Simulation summary

At the G0W0 with spin-orbit coupling level, MgGaO(BO3) (space group Pnma) shows a theoretical E_gap of 6.54 eV.
According to DFT-HSE06, Ag2PdAuSn2 (space group P4/nmm) has a theoretical E_gap of 0.00 eV.
According to DFT-r2SCAN, W3TiV2C6 (space group P3m1) has a theoretical E_gap of 0.00 eV.
According to DFT-HSE06, C6H12N2O8 (space group P21/c) has a theoretical E_gap of 5.57 eV.
At the TM level, MgCu2SiSe4 (space group Pmn21) (-1.2% uniaxial strain along [010]) shows a theoretical E_gap of 1.12 eV.
At the DFT (LDA) level, the (110) surface of K2PdF4 (space group C2/m) (15.0 Å film) shows a theoretical E_gap of 1.89 eV.
At the DFT-HSE06 level, zirconium nitride (space group P-62m) ((0001) plane strained biaxially by +1.2%) shows a theoretical E_gap of 0.00 eV. In the lab, unstrained ZrN (phase not stated) shows a band gap of 0 eV (metallic, no gap).
At the DFT-PBEsol level, In4Ga3P6Sb (space group R3m) (in the In4Ga3As6Sb lattice) shows a theoretical E_gap of 0.00 eV.
At the DFT-PBEsol level, the (110) facet of FePt4Ni4 (space group I4/mmm) (film thickness 11.1 Å) shows a theoretical E_gap of 0.00 eV.
At the DFT-HSE06 level, LaHICl (space group P63mc) shows a theoretical E_gap of 4.52 eV.
According to DFT-HSE06, C4H14Cl2N2 (space group P21/c) has a theoretical E_gap of 6.82 eV.
At the r2SCAN+rVV10 level, CuAl2SiTe6 (space group C2) (remark: without spin-orbit coupling) shows a theoretical E_gap of 0.07 eV.
According to SCC-DFTB+LJ (tight binding), C24H18N6 (space group P-1) ((010) plane strained biaxially by +1.2%) has a theoretical E_gap of 0.30 eV.
According to r2SCAN+rVV10, Ni7IrTa4Te8 (space group Cm) has a theoretical E_gap of 0.00 eV.
According to DFT-HSE06, C12H8N6 (space group P21/c) has a theoretical E_gap of 2.85 eV.
According to DFT-r2SCAN, SrRu2Sn2B (space group P4/mmm) has a theoretical E_gap of 0.00 eV.
According to DFT-HSE06, Sr4N2BrCl (space group P2/m) has a theoretical E_gap of 2.90 eV.
At the DFT-HSE06 level, Cs2MoO2S2 (space group C2/c) shows a theoretical E_gap of 3.07 eV.
According to DFT-HSE06, Ba3GeTe4 (space group Pmn21) has a theoretical E_gap of 2.26 eV.
According to DFT-r2SCAN, LaNpSn6 (space group P4/mmm) has a theoretical E_gap of 0.00 eV.
At the GW (G₀W₀@r2SCAN) level, orthorhombic antiperovskite Ba3GeO shows a theoretical E_gap of 0.71 eV. In the lab, Ba3GeO (Pnma) shows an optical gap of 0.58 eV (at an unstated temperature, by diffuse reflectance, on a polycrystal).
At the DD-r2SCANH level, Li2RaGeSe4 (space group I-42m) shows a theoretical E_gap of 2.94 eV.
According to B3LYP, silicon pyrophosphate (space group Pa-3) has a theoretical E_gap of 8.08 eV.
According to DFT-HSE06, Ta3V14S32 (space group P-3m1) has a theoretical E_gap of 0.14 eV.